Compound  Symmetry  Method  Remark  Bulk modulus [GPa]  experiment
chalcopyrite ZnSnAs2  I-42d  r2SCAN+rVV10  -  65  -
Hf4PtZn  Cmmm  PBEsol  -  144  -
rhombohedral Y3Pd2  #148  r²SCAN  -  71  -
tetragonal Zr3In2Al  #123  HSE06  -  104  -
tetragonal Zr2RuPtBi2  #122  r²SCAN  -  135  -
monoclinic Sr2VO(AsO4)2  #9  r2SCAN+U  -  95  -
monazite-type PbCrO4  -  RPBE  it relaxed far from the starting structure  18  bulk modulus = 57 GPa (powder, 295 K, X-ray diffraction in a diamond cell)
tetragonal Ta2MoGa  #123  r²SCAN  -  208  -
tetragonal Mg2Sc2Co  #139  PET-OMat-S (machine-learned potential)  -  52  -
monoclinic La4SiTe3  #13  r2SCAN+rVV10  -  59  -
orthorhombic SrLa3MgAlO8  #38  r²SCAN  -  154  -
tetragonal Hf3Au2  #139  r²SCAN  -  133  -
hexagonal SnZnS2  #186  vdW-DF-cx  -  51  -
monoclinic Dy4UC4  #12  r²SCAN  -  111  -
cubic LiMgHgSb  #216  PBEsol  -  45  -
triclinic Ba2LaGaS5  #2  r2SCAN+rVV10  -  40  -